Calculated properties

| Crystal | Space group | System | Functional | Remark | Result | lab value |
|---|---|---|---|---|---|---|
| Sc3Ge7(010) | Cmmm | top layer Sc, then Ge | r2SCAN | - | electron work function 2.76 eV | - |
| BiY2O2 | I4/mmm | - | r2SCAN | - | net magnetization 0.00 Bohr magnetons per atom | - |
| Pb6SSe4Te | P3m1 | (0001) in-plane biaxial strain of +1.2% | HSE06 | - | a 4.430 Å; c lattice constant 21.19 Å; theoretical density 7.923 g/cm³; average distance from each atom to its closest neighbor 3.090 Å; shortest S–X distance (X in the first shell) 3.030 Å; longest S–X distance (X = first-shell neighbor) 3.030 Å | - |
| ScHg2CuSe4 | I-4 | keeping the CuHg2AlSe4 lattice | SevenNet-l3i5 (machine-learned potential) | - | softest optical mode frequency at q = 0 (negative if unstable) 17.98 1/cm | - |
| Rb2SbBr6 | Fm-3m | - | r2SCAN+rVV10 | - | ⟨q_Bader⟩(Rb) 0.87 e; ⟨q_Bader⟩(Sb) 1.57 e; ⟨q_Bader⟩(Br) -0.55 e | - |
| CdNaP | Pnma | - | r2SCAN | - | energy above the ground-state hull 0.0 meV atom⁻¹; cohesive energy 2.30 eV per atom; theoretical density 4.41 g/cm³ | - |
| CaMg5Ni2 | Immm | - | r2SCAN | - | Ca 3d projected DOS at the Fermi level (states/eV per Ca atom) 0.61; Ni 3d projected DOS at the Fermi level (states/eV per Ni atom) 0.54 | - |
| Sn2Mg5 | Cmcm | - | r2SCAN | - | plasma frequency ω_p 4.26 eV; root mean square (RMS) electron velocity on the Fermi surface 6.90 ×10⁵ m/s; resistivity–mean free path product (ρλ) 19.8 ×10⁻¹⁶ Ω m²; smallest intraband plasma frequency 2.56 eV; plasma frequency along the direction where it is highest 5.00 eV; figure of merit ρλ along the optimal transport axis 14.9 ×10⁻¹⁶ Ω m² | - |
| Ni3OF5 | P1 | - | r2SCAN+U | - | B/G 2.88; longitudinal elastic wave velocity (v_l) 6.10 km/s; S-wave velocity V_S 2.97 km/s; Debye velocity 3.34 km/s; Debye temperature (Θ_D) 447 K; minimum lattice thermal conductivity 1.4 W/mK | - |
| TbP | Fm-3m | electrons | HSE06 | - | largest ratio of power factor to scattering time at 300 K 2.9 ×10¹⁰ W/(m K² s); largest ratio of power factor to scattering time at 600 K 10 ×10¹⁰ W/(m K² s); largest ratio of power factor to scattering time at 900 K 20 ×10¹⁰ W/(m K² s) | - |
| luzonite AlGa3As4 | P-43m | electrons | r2SCAN + spin-orbit coupling | - | thermoelectric power (TEP) at 300 K with doping of 1e+18 per cubic centimetre -218 μV K⁻¹; thermoelectric power (TEP) at 300 K with doping of 1e+19 per cubic centimetre -138 μV K⁻¹; thermoelectric power (TEP) at 300 K with doping of 1e+20 per cubic centimetre -64 μV K⁻¹ | - |
| bcc W(110)/chalcopyrite AgGaTe2(101) stack, fit 2 | - | - | r2SCAN+rVV10 with HSE06 band edges | this method failed a lab check: a barrier's change between two metals on one substrate | n-type Schottky barrier 0.720 eV; p-type Schottky barrier 0.339 eV | - |
| C18H18Cl2N2O2 | P-1 | - | r2SCAN+rVV10 | - | mean atomic volume 9.6 Å^3/atom | volume = 10.47 Å³/atom (295 K, diffraction) |
| Ra2Ge | Pnma | - | r2SCAN | - | d_NN(Ra–Ge) 3.45 Å | - |
| PtCo3Rh(11-20) | R3m | d_slab = 5.2 Å | MACE-MPA-0 (machine-learned potential) | - | surface energy γ 2.16 J/m² | - |
| Zr6FeZn5 | Immm | - | r2SCAN | - | electronic density of states at the Fermi level N(E_F) 0.62 per eV per atom | - |